Computed values

We ran r2SCAN+rVV10 with HSE06 band edges on a H_i center in tetragonal Cd3ZnTe4 (space group No. 121) (at the chemical potential limit most favorable to the defect) and found that its defect formation energy of the +1 charge state for E_F at the valence band edge is 1.11 eV and its defect formation energy of the -1 charge state for E_F at the valence band edge is 3.14 eV.
When orthorhombic TiMo3B4 (space group No. 38) is calculated with r²SCAN, the bulk modulus K is 300 GPa.
We ran r²SCAN on monoclinic P2Se2O9 (010) (space group No. 9) (terminated by O (out of SeO2) over SeO (out of SeO2) and PO, from the bulk band edges) and found that its E_vac − E_CBM is 5.3 eV.
We ran PBEsol on β-tin germanium and found that its volume is 18 Å³ per atom. Experimentally, Ge (Fd-3m) has a volume of 22.64 Å³/atom (298 K, diffraction).
We ran HSE06 on alpha-quartz silicon dioxide and found that its high-frequency dielectric constant is 2.34, its index of refraction (n) is 1.53, its linear birefringence is 0.009, its sub-gap reflectivity R is 0.044 and its optical polarizability is 2.80 Å³ per formula unit. When it is measured, the electronic permittivity is 2.4 (α-quartz), the refractive index is 1.544 (quartz, optical frequencies) and the size of the birefringence is 0.00918 (quartz, single crystal, at 550 nm).
When monoclinic Mg2Cu2SbAs (space group No. 6) is calculated with r²SCAN, the orbital-resolved DOS at E_F for Cu 3d (eV⁻¹ per Cu atom) is 0.031, the orbital-resolved DOS at E_F for Sb 5s (eV⁻¹ per Sb atom) is 0.008, the orbital-resolved DOS at E_F for Sb 5p (eV⁻¹ per Sb atom) is 0.087, the orbital-resolved DOS at E_F for As 4s (eV⁻¹ per As atom) is 0.011 and the orbital-resolved DOS at E_F for As 4p (eV⁻¹ per As atom) is 0.077.
We ran r2SCAN+U on monoclinic cobalt(II) arsenate (Co3(AsO4)2) (space group No. 14) and found that its average Bader charge of Co is 1.46 e, its average Bader charge of As is 2.82 e and its average Bader charge of O is -1.25 e.
When triclinic LiBa3Pu2O9 (space group No. 1) is calculated with r2SCAN+U, the computed band gap is 1.4 eV.
When triclinic C5H6AgClN2O4 (space group No. 2) is calculated with r2SCAN+rVV10 shifted to the HSE06 gap, the n(589 nm) at 45° from the a axis is 1.61, the real part of the refractive index at 589 nm with the electric field 42° off the b axis is 1.79 and the refractive index at 589 nm for light polarized in a second direction, also 45° from a is 1.96.
We ran r2SCAN with spin–orbit coupling on monoclinic barium calcium tungstate (Ba2CaWO6) (space group No. 12) and found that its spin-orbit-induced spin splitting in the valence band is 0.00 meV, its k-linear spin-splitting coefficient of the valence band is 0.00 eV Å, its conduction-band spin splitting Δ_c is 0.00 meV and its conduction-band spin-splitting coefficient α is 0.00 eV Å.
When orthorhombic CeMn2Al10 (space group No. 63) is calculated with r²SCAN, the average Bader charge of Ce is 1.24 e, the average Bader charge of Mn is -1.79 e and the average Bader charge of Al is 0.23 e.
When orthorhombic Ti4SiB7 (space group No. 47) is calculated with r²SCAN, the volume is 9 Å³ per atom.
When LuSiO (space group R-3m) is calculated with MS1, the E_f is -2.2 eV/atom.
We ran r²SCAN on trigonal NbVGaC (space group No. 164) and found that its unscreened plasma energy of the conduction electrons is 3.84 eV, its minimum principal-axis bare plasma energy ħω_p,min is 2.19 eV, its lowest plasmon energy is 18.47 eV, its absorptance averaged over the solar spectrum in the opaque limit is 47 %, its luminous transmittance of a 10 nm thick film is 22 % and its width of the photon-energy range with hyperbolic dispersion is 0.00 eV.
We ran r²SCAN on Eu2Ni2Si (space group Immm) and found that its on-site magnetic moment m_Eu is 6.78 Bohr magnetons, its on-site magnetic moment m_Ni is -0.14 Bohr magnetons and its on-site magnetic moment m_Si is -0.04 Bohr magnetons.
When Pm-3m ScPd3(100) on Pnma CaZrO3(010) is calculated with r2SCAN+rVV10 with HSE06 band edges (remark: this method failed a lab check: a barrier's change between two metals on one substrate), the barrier height Φ_Bn is 1.73 eV and the barrier height Φ_Bp is 3.90 eV.
We ran r²SCAN on the (101) facet of orthorhombic rubidium ruthenate (Rb2RuO4) (space group No. 62) (terminated by 2 O over Rb) and found that its on-site magnetic moment μ of the outermost Ru atoms is 0.79 Bohr magnetons.
When AgCuCdGeSe4 (space group I-4) is calculated with r2SCAN+rVV10, the mean on-site interatomic force constant (IFC) for Ag is 57 N/m, the mean on-site interatomic force constant (IFC) for Cu is 70 N/m, the mean on-site interatomic force constant (IFC) for Cd is 77 N/m, the mean on-site interatomic force constant (IFC) for Ge is 189 N/m and the mean on-site interatomic force constant (IFC) for Se is 130 N/m.
We ran HSE06 with spin–orbit coupling on conduction electrons in orthorhombic magnesium diselenite (MgSe2O5) (space group No. 60) and found that its thermoelectric power at 600 K and a carrier density of 1e+18 cm⁻³ is -612 μV K⁻¹, its thermoelectric power at 600 K and a carrier density of 1e+19 cm⁻³ is -414 μV K⁻¹, its thermoelectric power at 600 K and a carrier density of 1e+20 cm⁻³ is -222 μV K⁻¹ and its thermoelectric power at 600 K and a carrier density of 1e+21 cm⁻³ is -63 μV K⁻¹.
When Ba2La2Si4O13 (space group P-1) is calculated with r²SCAN, the second-order elastic constant C11 is 189 GPa, the second-order elastic constant C12 is 61.7 GPa, the second-order elastic constant C13 is 65.3 GPa, the second-order elastic constant C22 is 131 GPa, the second-order elastic constant C23 is 80.2 GPa and the second-order elastic constant C33 is 120 GPa.
When orthorhombic HgZnTe2 (space group No. 33) is calculated with r2SCAN shifted to the HSE06 gap with spin–orbit coupling, the computed energy difference ΔE (absorption onset minus band gap) is 0.00 eV, the direct absorption onset at α = 10 μm⁻¹ is 2.32 eV, the direct-transition absorption coefficient α(589 nm) is 6.3 per μm and the theoretical maximum power conversion efficiency of a 0.5 μm thick solar cell from direct absorption is 24.4 %.
We ran PBEsol, at the ground state's structure on tetragonal Y3Si6N11 (space group No. 100) and found that its estimated E_C − E_5d(Ce³⁺) is 0.69 eV.
We ran r2SCAN+rVV10 on monoclinic CrPSeS3 (space group No. 12) and found that its average electron effective mass is 0.84 m_e.
We ran r²SCAN on orthorhombic Ti3AlSi5 (space group No. 63) and found that its net spin moment is 0.0 μ_B/atom.